r2SCAN meta-GGA predicts that Hf2MnAu (#123) has an electrons per atom (filled shells, Hf 5d) of 3.1, a band centre from the Fermi level (filled shells, Hf 5d) of -2.31 eV, an electrons per atom (filled shells, Mn 3d) of 5.7, a band centre from the Fermi level (filled shells, Mn 3d) of -2.46 eV, an electrons per atom (filled shells, Au 5d) of 9.5 and a band centre from the Fermi level (filled shells, Au 5d) of -5.45 eV.

r2SCAN meta-GGA gives K5TlMo4O16 (#10) a volume of 16.4 Å³/atom.

r2SCAN meta-GGA gives TiMo3Mn2B4 (#38) a mean Bader charge (Ti) of 1.44 e, a mean Bader charge (Mo) of 0.66 e, a mean Bader charge (Mn) of 0.34 e and a mean Bader charge (B) of -1.03 e.

r2SCAN shifted to the HSE06 gap gives TiGeO4 (#65) a refractive index at long wavelengths of 2.20, an electronic permittivity of 4.84, a refractive index at 589 nm of 2.27, a birefringence at long wavelengths of 0.158, a birefringence at 589 nm of 0.169 and a Abbe number of 22.

SG4 gives LiAg2TaSe4 (#82) (-1.5% uniaxial deformation along [100]) a calculated smallest direct gap of 1.552 eV.

r2SCAN meta-GGA predicts that Sc2CSe (#166) has a colour CIELAB (L*) of 69, a colour CIELAB (a*) of 0.00, a colour CIELAB (b*) of 3 and a colour CIELAB (C*) of 3.

r2SCAN+rVV10 gives non-crystalline Zn0.57In0.29Ga0.14O1.215 (remark: a learned potential made the glass; this method failed its lab check; its conductivities tend to be low) a Allen-Feldman thermal conductivity at 300 K of 0.779 W/(m K) and a thermal diffusivity at 300 K of 0.294 mm²/s.

r2SCAN+rVV10 predicts that TlPb2LaBr8 (#10) has an electron density of states mass of 2.4 m_e, an effective density of conduction states at 300 K of 9.1e+19 per cm³, a distance to the next conduction band of 0.25 eV, a hole mass of 1.1 m_e, a hole density of states mass of 1.8 m_e and an effective density of valence states at 300 K of 5.9e+19 per cm³.

HSE12s gives the (11-20) surface of GdGa2 (P6/mmm) (4.2 Å film) a net magnetic moment of 2.53 μB/atom.

r2SCAN meta-GGA gives Y3Ir2Ge3 (#63) an electrons per atom (filled shells, Y 4d) of 2.0, a band centre from the Fermi level (filled shells, Y 4d) of -2.57 eV, an electrons per atom (filled shells, Ir 5d) of 8.1, a band centre from the Fermi level (filled shells, Ir 5d) of -2.80 eV, an electrons per atom (filled shells, Ge 4s) of 1.4 and a band centre from the Fermi level (filled shells, Ge 4s) of -9.07 eV.

MACE-MPA-0 (machine-learned potential) predicts that V3W3Mo (#2) has a lowest optical phonon at the zone centre (negative if imaginary) of 125.4 cm⁻¹.

MACE-MPA-0 (machine-learned potential) predicts that ordered Cd0.5Zn0.5Se (#26) has a formation energy of -0.67 eV/atom.

r2SCAN meta-GGA predicts that FeCoGaAl (I-4m2) has a formation energy of -0.23 eV/atom.

r2SCAN meta-GGA predicts that Gd3Al2 (P42/mnm) has a bulk modulus of 59 GPa.

HSE06+SOC gives the Ge/ZnSe heterojunction (substrate: ZnSe(110)) (remark: this method failed a lab check: barrier for electrons) an electron barrier from the first layer into the second of 0.053 eV. In experiments on the interface of Ge with ZnSe, the conduction band offset is 0.51 eV (ZnSe's edge is the higher, average of several measurements, amorphous and crystalline Ge, photoemission).

PBEsol+SOC predicts that Sr2Fe2OSe2F2 (I4/mmm) (at 4 GPa) has a net magnetic moment of 0.87 μB/atom.

r2SCAN+rVV10 predicts that the orthorhombic Sr3GeO(100)/monoclinic HfS3(001) interface has a work of separation of 1.32 J/m² and a shortest distance across of 2.82 Å.

DD-RSH-CAM with spin-orbit coupling gives KCu3S2 (#12) (r2SCAN-optimized structure) a calculated least direct gap of 2.13 eV. As measured, it has a band gap of 1.46 eV (powder, UV-vis absorption).

r2SCAN meta-GGA gives HfNiPtBe3 (#198) (temperature: 300) a lattice thermal conductivity along c at 300 K by the Boltzmann equation in r2SCAN of 10.22 W/(m K).

r2SCAN meta-GGA gives Hf3Ir2PdAl3 (#189) a states at Fermi level with spin-orbit coupling of 0.44 per eV per atom.

r2SCAN meta-GGA gives spinel silver(I) tungstate a largest acousto-optic figure of merit for longitudinal sound of 23.55 10⁻¹⁵ s³/kg, a largest Brillouin figure n⁷p²/ρv of 339.4 10⁻⁹ m² s/kg, a change of the mean refractive index with pressure of 12.28 10⁻³ per GPa and a largest stress-optic coefficient of 33.96 per TPa.

r2SCAN meta-GGA gives Fe5Ni6Pd (Cmmm) a nearest neighbours (Fe–Ni) of 2.47 Å and a nearest neighbours (Fe–Pd) of 2.55 Å.

r2SCAN meta-GGA predicts that Y2IrZn (#225) has a plasma frequency of 5.09 eV, a rms Fermi velocity of 6.39 ×10⁵ m/s and a resistivity times mean free path of 12.3 ×10⁻¹⁶ Ω m².

HSE06 hybrid DFT gives a Si_Hf-F_i pair in baddeleyite-type hafnia (remark: Si_Hf–F_i(+2) can rearrange into a lower defect; Si_Hf–F_i can rearrange into a lower defect; the host may rearrange around Si_Hf–F_i(+2); shallow levels aren't counted) a highest stable charge of 2 e.

r2SCAN meta-GGA predicts that La8IrGe2 (#12) has a sizes of spin moments (with spin-orbit coupling, La) of 0.14 μB.

MACE-MPA-0 (machine-learned potential) gives ordered Hf0.5Zr0.5C (#156) an energy relative to the P63/mmc order of 10.69 meV/atom.

r2SCAN+rVV10 shifted to the HSE06 gap predicts that Cs3AsSe4 (#62) has a calculated onset above band gap of 0.19 eV, an onset of direct absorption at 10 per μm of 2.80 eV, a direct absorption at 589 nm of 0.00 per μm and an efficiency of an ideal solar cell 0.5 μm thick by direct absorption of 9.3 %.

r2SCAN meta-GGA gives a (100) slab of Sc3P (#62) (terminated by Sc over P) a work function of 3.40 eV.

r2SCAN meta-GGA predicts that CaCo3P2 (#12) has a resistivity times mean free path along worst axis of 35.2 ×10⁻¹⁶ Ω m² and a spin polarisation of current of 61 %.

r2SCAN meta-GGA predicts that Ca2Pd3Ga4 (#69) has a volume of 18.9 Å³/atom.

r2SCAN+rVV10 predicts that Tl4USe4 (#12) has a hole mass (along b) of 1.0 m_e and a hole mass (at 3° from a) of 31 m_e.

HSE06 hybrid DFT predicts that Ba2CrWO6 (#139) has a sizes of the largest moments within atomic spheres (Cr) of 3.07 μB.